{"compound": "bcc Ta", "observed": "volume 18.01 Å³/atom (diffraction)", "method": "PBEsol", "cell volume per atom [A^3/atom]": 17.7}
{"compound": "LaCuTeS", "space_group": "P21/c", "method": "HSE06", "theoretical band gap E_g [eV]": 1.06}
{"compound": "CrRh6Al", "space_group": "P4/mmm, no. 123", "method": "r2SCAN", "zz component of the Cr electric-field-gradient tensor in its principal axis system [×10²¹ V/m²]": -0.84, "η_Q(Cr)": 0.00, "modulus of the chromium nuclear quadrupole coupling e²Qq/h [MHz]": 3.05, "highest-frequency Cr NQR line [MHz]": 1.53, "zz component of the Al electric-field-gradient tensor in its principal axis system [×10²¹ V/m²]": 0.18, "η_Q(Al)": 0.00}
{"compound": "ZrCrB", "space_group": "P4/nmm, no. 129", "method": "r2SCAN", "formation enthalpy [eV per atom]": -0.40}
{"compound": "BaSrAl4O8", "space_group": "Imm2, no. 44", "system": "at 600 K", "method": "r2SCAN", "median mean free path of heat carriers [nm]": 5.4, "v_median of heat-carrying phonons [km/s]": 2.7, "median phonon lifetime (heat-carrying modes) [ps]": 2.7}
{"compound": "AgAlTeSe", "space_group": "Cc", "method": "r2SCAN+rVV10 and r2SCAN", "Raman shift Δν̃ of the most intense peak [cm^-1]": 157, "percentage contribution of the strongest mode to the total integrated Raman intensity": 33, "absolute Raman scattering efficiency of the strongest line [×10⁻⁹ per cm per sr]": 1100, "combined scattering efficiency of all Raman-active modes [×10⁻⁹ per cm per sr]": 3200, "isotropic average of the electronic dielectric tensor": 6.92}
{"compound": "hexagonal MoTe2(0001) deposited on orthorhombic Ag2O3(010)", "method": "r2SCAN+rVV10 with HSE06 band edges", "barrier height for holes going from the film to the substrate [eV]": 0.853, "barrier height for electrons going from the substrate to the film [eV]": 0.361}
{"compound": "MgZrRh", "space_group": "Pnma, no. 62", "method": "r2SCAN", "elastic stiffness C44 [GPa]": 49.1, "elastic stiffness C55 [GPa]": 31.7, "elastic stiffness C66 [GPa]": 38.1}
{"compound": "Sc5Sb4S", "space_group": "I4/mmm", "method": "r2SCAN", "shear modulus [GPa]": 44, "Young's modulus of elasticity [GPa]": 111}
{"compound": "C49 ZrSi2", "system": "at 600 K", "method": "r2SCAN", "frequency at which the normalised accumulated lattice thermal conductivity reaches 50% [cm^-1]": 125, "frequency at which the normalised accumulated lattice thermal conductivity reaches 90% [cm^-1]": 240}
{"compound": "BiPt3O8", "space_group": "P63mc, no. 186", "method": "r2SCAN", "average Bader volume of Bi [Å^3]": 17.1, "average Bader volume of Pt [Å^3]": 13.2, "average Bader volume of O [Å^3]": 13.2}
{"compound": "Pt5Ni", "space_group": "P4/mmm, no. 123", "system": "spins alternating (110) planes", "method": "PBEsol", "remark": "doubtful", "maximum local spin moment [Bohr magnetons]": 0.000, "degree of spin polarisation around E_F [%]": -7.09}
{"compound": "Sc4Ni2C5", "space_group": "Pmm2", "method": "r2SCAN with the coupling to phonons", "electronic specific heat coefficient γ calculated with r2SCAN [mJ/(mol K²)]": 6.86}
{"compound": "La3CS2", "space_group": "C2/c, no. 15", "method": "r2SCAN", "real part ε_1 of the complex permittivity for 633 nm light": 4.8, "imaginary permittivity ε″ at 633 nm": 4.9}
{"compound": "HfVGe", "space_group": "I4/mmm, no. 139", "method": "r2SCAN", "centroid of the Hf-projected phonon DOS [cm^-1]": 127, "centroid of the V-projected phonon DOS [cm^-1]": 229, "centroid of the Ge-projected phonon DOS [cm^-1]": 210}
{"compound": "β-KP2BiSe6", "system": "neutral Bi(Se) defect (site 5 of 6), 40-atom cell", "method": "HSE06", "theoretical largest gap near E_F [eV]": 1.070, "theoretical gap between the highest occupied and lowest unoccupied levels [eV]": 1.070, "total spin moment per cell [Bohr magnetons]": 1, "maximum local spin moment [Bohr magnetons]": 0.297}